First-principles data

Task: estimate the r²SCAN result for monoclinic Tl2Cr3S6 (C2/m).
Answer: ħω_p 1.59 eV, root-mean-square Fermi velocity 3.97 ×10⁵ m/s, product of resistivity and mean free path 80.9 ×10⁻¹⁶ Ω m², lowest Drude plasma frequency 1.44 eV, largest principal plasma frequency 1.84 eV and resistivity–mean free path product along the best axis 65.0 ×10⁻¹⁶ Ω m²

Q: What does r²SCAN give for neutral antisite cobalt on the zirconium sublattice (site 1 of 2) in orthorhombic HfZr3Co4 (Pmmm) (32-atom supercell)?
A: The mean radial shift ⟨Δr⟩ of the defect's first neighbours (negative if inward) is -0.005 angstrom and the largest displacement of a host atom is 0.130 angstrom.

Task: estimate the r2SCAN+rVV10 result for rhombohedral Ge4As2Te7(0001)/hexagonal MoTe2(0001), lattice match 2.
Answer: W_sep 0.287 J/m2, shortest interatomic distance across the interface 3.78 angstrom and dipole-induced potential shift at the interface -0.0141 eV

Q: What does r²SCAN give for SrCaYRuO6 (P21)?
A: The shear modulus G is 73 GPa and the Young's modulus is 188 GPa.

Task: estimate the BLYP result for tetragonal VMoPd8 (P4/m) (in the unit cell of VMoNi8).
Answer: calculated energy band gap 0.00 eV

Q: What does r²SCAN give for monoclinic Ba2MgF6 (P21/c)?
A: The calculated minimum vertical gap between the valence and conduction bands is 7.88 eV.

Task: estimate the r²SCAN result for orthorhombic K2CdO2 (Pbcn).
Answer: K-projected ⟨ωph⟩ 133 cm⁻¹, Cd-projected ⟨ωph⟩ 121 cm⁻¹ and O-projected ⟨ωph⟩ 309 cm⁻¹

Q: What does r²SCAN give for RbCuO2 (Cmcm) (at 300 K)?
A: The phonon thermal conductivity is 5.3 W m⁻¹ K⁻¹, the isotope-pure lattice thermal conductivity (LTC) is 5.4 W m⁻¹ K⁻¹, the κ_lat (grain size 100 nm) is 4.6 W m⁻¹ K⁻¹, the lattice heat diffusivity is 3.1 mm²/s, the isochoric heat capacity Cv is 1.71 MJ/(m³ K) and the anharmonic linewidth/frequency (heat-capacity-weighted, %) is 3.2.

Q: What does PBEsol give for rhombohedral Mg4ZnO5 (R-3m) ((0001) plane strained biaxially by -1.6%)?
A: The calculated minimum vertical band gap is 3.488 eV.

Q: What does r2SCAN with HSE06's shift give for In–Se glass (5 at.% In and 95 at.% Se) (remark: a learned potential made the glass; this method failed a lab check: Tauc gap, between like materials)?
A: The calculated Tauc-plot optical bandgap is 1.354 eV.

Task: estimate the HSE06 + spin-orbit coupling result for p-type conduction in monoclinic PtAu2F6 (P21/c).
Answer: S (900 K, doping 1e+18 cm⁻³) 792 μV K⁻¹, S (900 K, doping 1e+19 cm⁻³) 599 μV K⁻¹, S (900 K, doping 1e+20 cm⁻³) 401 μV K⁻¹ and S (900 K, doping 1e+21 cm⁻³) 202 μV K⁻¹

Q: What does r²SCAN give for trigonal Cs3NaMo2O8(01-11) surface (P-3m1) (outermost layer a half layer of Cs, subsurface O)?
A: The energy of occupied surface states above the valence band maximum is 0.20 eV and the tensile surface stress τ averaged over in-plane directions is 0.4 N/m.

Task: estimate the r2SCAN+rVV10 result for a neutral antimony-site vacancy in rhombohedral CaSb2Te4 (R-3m).
Answer: change in total supercell magnetisation on introducing a vacancy 0.00 Bohr magnetons

Task: estimate the r²SCAN result for the (001) surface of CaPtSi3 (I4mm) (ending in half a plane of Ca over Pt).
Answer: vacuum work function 2.66 eV

Q: What does r²SCAN give for Pd3In (Pm-3m)?
A: The formation energy is -0.48 eV atom⁻¹.
When Pd3In (I4/mmm) is measured, the formation enthalpy is -212.6 kJ/mol (powder, 320 K, liquid-tin solution calorimetry).

Task: estimate the r²SCAN result for tetragonal Y2Ti2O5S2 (YTOS) (I4/mmm).
Answer: Y-projected ⟨ωph⟩ 165 cm⁻¹, Ti-projected ⟨ωph⟩ 316 cm⁻¹, O-projected ⟨ωph⟩ 407 cm⁻¹ and S-projected ⟨ωph⟩ 249 cm⁻¹

Q: What does r²SCAN give for orthorhombic SrSO4 (strontium sulfate) (Pnma)?
A: The shortest S–O bond length is 1.45 angstrom and the shortest Sr–O bond length is 2.45 angstrom.

Q: What does r²SCAN give for orthorhombic CeRhAs (Pnma)?
A: The formation energy is -1.25 eV atom⁻¹.

Q: What does r2SCAN+rVV10 with HSE06 band edges give for triclinic HfZrO4(101) [baddeleyite (-101)] contacted by orthorhombic Ni3B(001) (remark: this method failed a lab check: a barrier's change between two metals on one substrate)?
A: The Schottky barrier height for electrons is 1.56 eV and the Schottky barrier height for holes is 3.81 eV.

Task: estimate the r²SCAN result for orthorhombic RuB (ruthenium monoboride) (Immm).
Answer: magnitude of the B quadrupole coupling constant 0.441 MHz and highest B NQR frequency 0.222 MHz

Q: What does r2SCAN+U give for tetragonal MnTiGeO6 (P42nm)?
A: The rms vibrational amplitude of manganese along a single axis at T = 0 K is 0.034 angstrom, the rms vibrational amplitude of titanium along a single axis at T = 0 K is 0.038 angstrom, the rms vibrational amplitude of germanium along a single axis at T = 0 K is 0.033 angstrom and the rms vibrational amplitude of oxygen along a single axis at T = 0 K is 0.051 angstrom.

Task: estimate the r2SCAN, of the electrons alone, at long wavelengths result for rhombohedral Ag2Cr3Hf4Si3O24 (R32).
Answer: optical anisotropy Δn 0.056 and refractive index 1.939

Q: What does r²SCAN give for tetragonal CePd2Ga2 (P4/nmm)?
A: The g(EF) is 0.73 per eV per atom.

Q: What does r²SCAN give for rhombohedral Y3MnRh8 (R3m)?
A: The Fermi-level DOS projected onto Y 4d orbitals (per eV per Y atom) is 0.31, the Fermi-level DOS projected onto Mn 3d orbitals (per eV per Mn atom) is 0.11 and the Fermi-level DOS projected onto Rh 4d orbitals (per eV per Rh atom) is 0.64.